Simulation summary

| Compound | Space group | Functional | Remark | Highest mode slope [cm-1/GPa] | Highest mode Gruneisen parameter | Least Gruneisen parameter of modes from 50 cm-1 | Bulk modulus [GPa] | experiment |
|---|---|---|---|---|---|---|---|---|
| P2O5 | Fdd2 | r2SCAN meta-GGA | - | 0.2 | 0.01 | -0.5 | 33 | P2O5 (amorphous): bulk modulus = 24.8 GPa (293 K) |
| ordered In0.875Al0.125As | No. 216 | r2SCAN+rVV10 | - | 8.0 | 1.54 | -2.3 | 62 | - |
| open-framework silicon (Si24) | No. 63 | r2SCAN meta-GGA | - | 9.4 | 1.48 | -3.4 | 84 | bulk modulus = 91 GPa (powder, synchrotron X-ray diffraction in a diamond anvil cell) |
| SrNb2F11 | Ibam | r2SCAN meta-GGA | - | 8.0 | 0.70 | -6.8 | 56 | - |
| intermetallic Tb2Pd2Pb | No. 127 | r2SCAN meta-GGA | - | 3.0 | 1.70 | 1.5 | 91 | - |
| Ca2ZrTiGe2O10 | No. 2 | r2SCAN meta-GGA | - | 5.3 | 0.68 | 0.01 | 112 | - |
| zirconium tin phosphide (Zr5Sn3P) | No. 193 | r2SCAN meta-GGA | - | 2.0 | 0.61 | 0.4 | 116 | - |
| CuAl3As2Se2 | No. 115 | r2SCAN meta-GGA | - | 5.1 | 0.94 | -1.0 | 74 | - |
| zinc blende Sn0.5Ge0.5 | - | r2SCAN meta-GGA | - | 5.2 | 1.20 | 1.2 | 55 | - |
| Ba2Ho(BO3)2Cl | No. 11 | r2SCAN meta-GGA | - | 7.5 | 0.40 | -0.09 | 72 | - |
| BaFe2As2 (Ba122) | No. 139 | r2SCAN meta-GGA | In frozen waves, with the same functional and other k-points, the mode nearest to the one at 110 cm⁻¹ lies at 94, so that frequency is doubtful | 4.5 | 1.06 | 0.96 | 59 | bulk modulus = 65.7 GPa (tetragonal ThCr2Si2-type, 300 K, high-pressure synchrotron powder XRD) |
| intermetallic TbNiIn | No. 189 | r2SCAN meta-GGA | - | 4.4 | 2.08 | 1.2 | 93 | - |
| B33 ZrAl | - | r2SCAN meta-GGA | - | 5.0 | 1.45 | 1.0 | 114 | - |